Crystal; Space group; System; Functional; Remark; Result; observed
Ca₃Fe₄V₆O₂₄; #2; -; r²SCAN+U; -; "density 3.46 g/cm^3; decomposition energy (negative if stable) 14 meV/atom"; -
In₂AlN₃; #36; point defect v_N, on the 8b lattice site at 0.15, 0.18, 0.6; DD-RSH-CAM; -; "ε(3+/2+) − Ev 0.64 eV; Ec − ε(3+/2+) 1.68 eV; ε(2+/1+) − Ev 0.70 eV; Ec − ε(2+/1+) 1.62 eV; ε(1+/0) − Ev 2.30 eV; Ec − ε(1+/0) 0.02 eV"; -
ordered PtIn₀.₅Ga₀.₅; #187; -; r2SCAN; -; "shear modulus of elasticity 34 GPa; Young's modulus of elasticity 93 GPa"; -
La₃PtN; #62; -; r2SCAN; -; "avg. Bader vol. (La) 23.8 Å^3; avg. Bader vol. (Pt) 36.5 Å^3; avg. Bader vol. (N) 15.8 Å^3"; -
VCr₂Si₆; #21; -; r2SCAN; -; ⟨μ_spin(Cr)⟩ including induced moments 0.48 Bohr magnetons; -
Li₂Mg₂RuPdSn₂; #115; -; r2SCAN; -; "real dielectric function ε1(633 nm) -4.4; ε″(633 nm) 7.7"; -
La₂CoPt₃As₄; #115; -; r2SCAN; -; DOS at EF with SOC 0.23 per eV per atom; -
MnN₂S₂; #2; -; r²SCAN+rVV10; -; "E_hull 17 meV/atom; atomization energy per atom 4.32 eV atom⁻¹; density 2.63 g/cm^3"; -
FeN; P42/mnm; -; r2SCAN; -; B0 163 GPa; FeN (P63/mmc): bulk modulus = 185 GPa (single crystal, single-crystal synchrotron XRD in a diamond anvil cell)
Zr₂MoAu; #225; under biaxial strain of +1% in the (001) plane; EAM (force field); -; V/N 20.4 Å3/atom; -
AuSO4; P-1; -; r²SCAN+rVV10; -; "single-crystal elastic constant C45 -5.9 GPa; single-crystal elastic constant C46 4.4 GPa; single-crystal elastic constant C56 8.5 GPa"; -
MgPd₃As; #12; -; r2SCAN; -; single-crystal elastic constant C46 -0.8 GPa; -
MgIn2SnAs4; I-42m; interstitial H, in the growth that favours it most; r²SCAN+rVV10 with HSE06 band edges; -; "formation energy (charge +1, Fermi level at VBM) 0.96 eV; formation energy (charge 0, Fermi level at VBM) 1.87 eV; formation energy (charge -1, Fermi level at VBM) 2.92 eV"; -
Ga₃AlN₃As; #6; under biaxial strain of -1.2% in the (001) plane; r2SCAN; -; "electronic DOS in a window of about ±0.2 eV centered on the Fermi energy 0.045 states/eV per atom; E(ε) − E(0) 3.571 meV/atom; average in-plane stress (tensile positive) -3.521 GPa"; -
KCa7Si3O12F3; P31c; -; r2SCAN; -; "Si–O nearest-neighbor distance 1.63 Å; Ca–F nearest-neighbor distance 2.29 Å; Ca–O nearest-neighbor distance 2.29 Å; K–F nearest-neighbor distance 2.65 Å"; -
Nd₂HgO₄ (0 0 1) surface; #12; O termination above Hg; r2SCAN; -; displacement of surface oxygen atoms away from the middle of the slab -0.10 Å; -
FeRhF₆; #148; at T = 300 K; r²SCAN+U; -; "median mean free path (MFP) of heat-conducting phonons 35 nm; median phonon group velocity (heat-carrying modes) 3.5 km s⁻¹; median lifetime of heat-carrying phonons 9.6 ps"; -
CaNi5Ge3; P4/mbm; (101) surface, ending in 2 Ni over NiGe2; r2SCAN; -; work function 4.11 eV; -
Ti4Ru5Al; P4/mmm; (101) surface, 11.9 Å film; r2SCAN; -; "mean NN distance 2.519 Å; film thickness measured between the outermost atomic centers 11.19 Å; closest atom–atom distance 2.407 Å"; -
La₂NiS; #63; -; r2SCAN; -; net magnetic moment μ 0.00 Bohr magnetons per atom; -
Ga4Sb3As; I-42m; Sb on Ga's site; r²SCAN+rVV10 with HSE06 band edges; -; spectral width of the emission at room temperature (e⁻ capture, initial q = +2) 0.21 eV; -
PtAg₅; #187; -; PET-MAD-S 1.6 (machine-learned potential); -; B0 106 GPa; -
LiNb₃O₈; #14; point defect Cr_Nb; r²SCAN, against HSE06's band edges; -; "position of the defect's donor level below E_CBM 2.57 eV; acceptor charge transition level referenced to the VBM 2.47 eV; min(ET − EV, EC − ET) for the deepest defect level 2.17 eV; defect-related photoluminescence (PL) peak energy 1.22 eV; defect capture barrier Eb (classical) 0.30 eV"; -
I4/mmm MoSi2(110) on P41212 TeO2(110); -; -; r²SCAN+rVV10; this method failed a lab check: work of separation; work of separation 1.16 J m-2; -
MoSi2O7; Pnc2; -; r²SCAN+rVV10; -; V/N 14.5 Å3/atom; -
Mg3Mn3Se4Te2; P3m1; +2% biaxial strain in the (0001) plane; PBEsol; not the ground state; "maximum local spin moment 4.378 Bohr magnetons; E(ε) − E(0) 4.626 meV/atom; average in-plane stress (tensile positive) 1.343 GPa"; -
Ba2SmInSe5; Cmc21; on the r2SCAN+rVV10 structure; TASK; 4f levels left out; calculated bandgap 2.16 eV; -
Rb2NaVOF5; I4mm; at 300 K; r²SCAN+U; -; "median mean free path (MFP) of heat-conducting phonons 20 nm; median phonon group velocity (heat-carrying modes) 2.4 km s⁻¹; median lifetime of heat-carrying phonons 7.8 ps"; -
Y₃AlC₃; #51; holes in the valence band; r²SCAN + spin-orbit coupling; The undoped crystal's own electrons and holes change the coefficient by 10 μV/K or more up to 10²¹ per cm³ at 300 K, up to 10²¹ at 600 K and up to 10²¹ at 900 K, and the second set's often at heavier doping and lower temperature too. Those values, of which some even have their sign reversed, hang on the overlap, and on giving electrons and holes the same relaxation time. r2SCAN can close a real gap. HSE06 gives these bands no gap; "Seebeck coefficient at 600 K and a carrier concentration of 1e+20 cm⁻³ 0 μV/K; Seebeck coefficient at 600 K and a carrier concentration of 1e+21 cm⁻³ -4 μV/K"; -
CuTaO₃; #62; -; r²SCAN shifted to the HSE06 gap; -; "calculated absorption onset relative to the band gap 0.07 eV; direct absorption onset at α = 10 μm⁻¹ 2.47 eV; direct absorption coefficient at 589 nm 0.00 per μm; maximum theoretical PV efficiency for a 0.5-micrometer-thick absorber (direct absorption only) 17.5 %"; -
δ-GeS₂; #142; point defect Geᵢ, growth conditions most conducive to defect formation; r²SCAN+rVV10 with HSE06 band edges; further charges may be stable; "formation energy (charge +4, Fermi level at VBM) -0.47 eV; formation energy (charge +3, Fermi level at VBM) -0.65 eV; formation energy (charge +2, Fermi level at VBM) -1.12 eV; formation energy (charge +1, Fermi level at VBM) 0.80 eV; formation energy (charge 0, Fermi level at VBM) 1.88 eV"; -
Fe5Co3; Im-3m; (110) surface; r2SCAN; -; surface energy σ 2.71 J m-2; -